The first ionization energy of phosphorus is 10.49 eV. The first ionization energy of sulfur is 10.36 eV. What is the first ionization energy of chlorine? It is 12.97 eV. The measured first ionization energy of argon is 15.76 eV.